Calculated properties

r²SCAN gives tetragonal intermetallic MoPt3Cu2 [P4/mmm] (ε_biax = +0.5% in the (001) plane) a (001) out-of-plane strain of -0.681 %.

r2SCAN+rVV10 predicts that orthorhombic C8H20Cl3NPd [Immm] has a n(C 2p) per atom summed over filled states of 3.1, a centroid of the occupied C 2p PDOS (E_VBM = 0) of -4.83 eV, a n(Cl 3p) per atom summed over filled states of 5.5 and a centroid of the occupied Cl 3p PDOS (E_VBM = 0) of -2.26 eV.

r2SCAN+rVV10 gives orthorhombic Sb1 Se3 V1 [Pnma] a mean Bader charge on vanadium atoms of 1.36 e, a mean Bader charge on antimony atoms of 1.00 e and a mean Bader charge on selenium atoms of -0.78 e.

r2SCAN+rVV10 predicts that the (10-11) surface of Tl2Pb(SeO4)2 [R-3m] (ending in half a plane of Pb over Tl) has a calculated surface electronic gap of 3.93 eV.

GGA-PBEsol predicts that orthorhombic CoNi2B (cobalt nickel boride) [Cmcm] has a lowest q = 0 optical phonon frequency ν_opt (minus sign if imaginary) of 126.8 cm⁻¹.

r²SCAN predicts that perite (PbBiO2Cl) has a second-order elastic constant C44 of 16.0 GPa, a second-order elastic constant C55 of 19.1 GPa and a second-order elastic constant C66 of 14.2 GPa.

r²SCAN gives CaRh6SiAs3 [P-6m2] an imaginary part of the interband dielectric function at 0.5 eV of 45, an imaginary part of the interband dielectric function at 0.75 eV of 37, an imaginary part of the interband dielectric function at 1 eV of 23, an imaginary part of the interband dielectric function at 1.25 eV of 24, an imaginary part of the interband dielectric function at 1.5 eV of 23 and an imaginary part of the interband dielectric function at 2 eV of 20.

DFT-LDA gives MoPt2-type VPt2 [Immm] (-0.75% biaxial strain in the (010) plane) an average DOS within approximately ±0.2 eV of the Fermi level of 0.681 states/eV per atom and an average electron speed at the Fermi level of 4.730 10⁵ m/s.

HSE gives Sr6As2PN [P21/c] a calculated energy band gap of 1.47 eV.

r2SCAN+U gives monoclinic Mn2CrO4 (manganese chromium oxide) [C2/c] a second-order elastic constant C44 of 72.2 GPa, a second-order elastic constant C55 of 67.8 GPa, a second-order elastic constant C66 of 82.8 GPa, a second-order elastic constant C15 of 0.3 GPa, a second-order elastic constant C25 of 10.0 GPa and a second-order elastic constant C35 of -4.9 GPa.

r2SCAN+rVV10 gives tetragonal Rb2 Si1 Te4 Zn1 [I-42m] a volume of 33.1 A^3/atom.

r²SCAN predicts that hexagonal ErIr3B2 (erbium iridium boride) [P6/mmm] has an ε1 at 633 nm of 8.1 and an optical dielectric constant (imaginary part, 633 nm) of 16.

HSE predicts that monoclinic InGaAlAs3 (indium gallium aluminum arsenide) [Cm] has a calculated energy band gap of 1.36 eV.

r2SCAN+rVV10 gives tetragonal Li2BaSnSe4 (lithium barium tin selenide) [I-42m] a n(Ba 5p) per atom summed over filled states of 6.0, a centroid of the occupied Ba 5p PDOS (E_VBM = 0) of -12.23 eV, a n(Sn 5s) per atom summed over filled states of 1.2, a centroid of the occupied Sn 5s PDOS (E_VBM = 0) of -7.68 eV, a n(Sn 5p) per atom summed over filled states of 2.1 and a n(Se 4p) per atom summed over filled states of 5.0.

r2SCAN+rVV10 predicts that Sr6As3O2 [I4/mmm] has a lightness in the CIE L*a*b* color space of 47, a CIELAB a* (+ red, − green) of 0.00, a b* value of -10 and a CIELAB chroma C* of 10.

r²SCAN gives monoclinic Sc5TiP6 (scandium titanium phosphide) [C2/m] a C_abs/V of a small sphere in water (400–700 nm) of 13 μm²/μm³ and a C_abs/V of a small sphere in water (700–1350 nm) of 6.2 μm²/μm³.

GGA-PBEsol gives tetragonal Ta3Si (tantalum silicide) [I4/mmm] a ρλ along the c-axis of 12.44 10⁻¹⁶ Ω m².

r²SCAN predicts that wurtzite-stannite Ag2HgGeS4 has a density of 5.54 g cm⁻³, an energy relative to the most stable decomposition products of -6 meV/atom and an atomisation energy per atom of 3.03 eV/atom. Experiment gives Ag2HgGeS4 (orthorhombic) a density of 5.629 g/cm³ (X-ray density).

rev-vdW-DF2 predicts that brownmillerite-type Sr2Co2O5 [Ima2] has a local spin moment on Co of 2.44 μB and a local spin moment on O of 0.35 μB. Experimentally, it has an ordered moment of 3.12 μB (for Co, give or take 0.13, the larger of two, on the octahedral site, at 10 K, by neutron diffraction, on a powder).

HSE predicts that Na2ReH9 [Pnma] has a calculated energy band gap of 6.28 eV.

r2SCAN+U+rVV10 shifted to the HSE06 gap predicts that alpha-MnCl2·4H2O has a direct absorption onset at α = 1 μm⁻¹ of 6.17 eV, a calculated blueshift of the absorption onset from the bandgap of 0.81 eV, a direct absorption onset at α = 10 μm⁻¹ of 6.98 eV, a direct-transition absorption coefficient α(589 nm) of 0.00 per μm and an ideal solar cell efficiency for a 0.5 μm thick absorber with direct absorption only of 0.0 %.

r2SCAN with spin–orbit coupling gives electron transport in cubic CdZn3Te4 (cadmium zinc telluride) [P-43m] a thermoelectric power at 600 K and a carrier density of 1e+18 cm⁻³ of -308 μV K⁻¹, a thermoelectric power at 600 K and a carrier density of 1e+19 cm⁻³ of -136 μV K⁻¹ and a thermoelectric power at 600 K and a carrier density of 1e+20 cm⁻³ of -65 μV K⁻¹.

r²SCAN gives hexagonal Ni3Cu3Zn2B (nickel copper zinc boride) [P-62m] a Ni–B nearest-neighbor distance of 2.03 Å and a Cu–Zn nearest-neighbor distance of 2.44 Å.

HSE predicts that monoclinic C18H18O2S2 [P2_1/c] has a calculated energy band gap of 3.97 eV.